First-principles data

alumotantite (AlTaO₄) / hybrid DFT (HSE06) / calculated bandgap energy 5.02 eV
CsLiMoO₄ [Cm] / r²SCAN+rVV10 / frequency of the softest optical mode at the Brillouin-zone center 36 cm⁻¹ / highest optical phonon frequency for q → 0 including the nonanalytic term 945 cm⁻¹ / mean wavenumber of the polar vibrational modes 92 cm⁻¹
NaTlO₂ [R3̄m] / DFT (LDA) / enthalpy of formation -1.38 eV per atom
ScRu₃B [Pm3̄m] / DFT (PBE) / volumetric mass density 8.52 g/cm3 / energy relative to competing phases 152 meV/atom / atomisation energy per atom 6.43 eV per atom / DOS(E_F) 1.52 per eV per atom
Li₇N₂F [C2] / hybrid DFT (HSE06) / volume 10.6 A^3/atom
InGa2AlS6 [Cm] / DFT (PBE) / volume 20.9 A^3/atom
LaBiScAlO6 [P4/n] / DFT (PBEsol) / volumetric mass density 7.264 g/cm3 / nearest-neighbor distance averaged over all atoms 2.022 Å / cell parameter a 5.484 Å / c 7.841 Å
BiSeCl [Pnma], (001) surface plane, 15.6 Å thick / DFT (PBE) / surface energy γ 0.07 J m-2
CuAu-I-type MnPt / DFT (PBE) / magnetic polarisation J (μ_0M) from DFT-PBE 0.00 T
perovskite KCuF₃ [I4/mcm] / HSE06+D3 / volume 13.3 A^3/atom [expt.: volume = 13.48 Å³/atom (diffraction)]
W₂SSe₃ [C2/m], shear strain of +1.5% between the [010] and [100] directions / rev-vdW-DF2 / m_h* (harmonic average over directions) 0.884 m₀ / total energy per atom referenced to zero strain 0.259 meV/atom / shear stress τ 0.283 GPa
WNiB [Pnma] / DFT (PBE) / volumetric mass density 13.45 g/cm3 / atomisation energy per atom 6.83 eV per atom / DOS(E_F) 0.59 per eV per atom